Computed values

LaPdGe (I4₁md) / r²SCAN / theoretical band gap 0.00 eV
Pt₃AuZn₄ (P4/mmm) / r²SCAN / states at Fermi level with spin-orbit coupling 0.25 per eV per atom
Ba2HfVO6 (I4/mmm) / HSE06 / sizes of the largest moments within atomic spheres (V) 0.79 μB
LaGe₂TaO₈ (I4̄) / HSE06+BSE (remark: doubtful) / binding energy of the lowest direct exciton 0.719 eV / energy of the lowest bright exciton 4.395 eV / refractive index at 589 nm with excitons 2.210
TlGaTe2 (I4/mcm) / HSE06 / theoretical least direct gap 0.90 eV / theoretical band gap with spin-orbit coupling 0.70 eV / theoretical least direct gap with spin-orbit coupling 0.70 eV; vs experimental value: band gap 0.84 eV (thermal gap from electrical transport)
ordered Sn₀.₅Ge₀.₅O₂ (Cmmm), Sn on the Ge site, at the allowed chemical potentials that minimize its formation energy / r2SCAN with HSE06 band edges / formation energy with Fermi level at valence band top (charge 0) 0.04 eV
Pt₄AgTiCu₄ (Pmmm), (100)-plane biaxial strain: -4.5%, cell clamped out of plane / LDA / density of states within about 0.2 eV of the Fermi level 0.469 states/eV per atom
Cs₃Ba₂US₆ (C2/m) / r2SCAN+rVV10 / formation energy -1.93 eV/atom
perovskite RbYbF₃ / r²SCAN / permittivity at 633 nm (ε1) 2.0 / permittivity at 633 nm (ε2) 0.12
Ba2RuN2 (I4/mmm) / PBEsol (remark: without LO-TO splitting) / highest zone-center phonon frequency 836 cm-1
Be₄Si₃S₁₀ (C222) / r2SCAN+rVV10 / volume 17.5 Å³/atom
Y₄Mg₃Ni₂ (P2/m) / r²SCAN / bulk modulus 50 GPa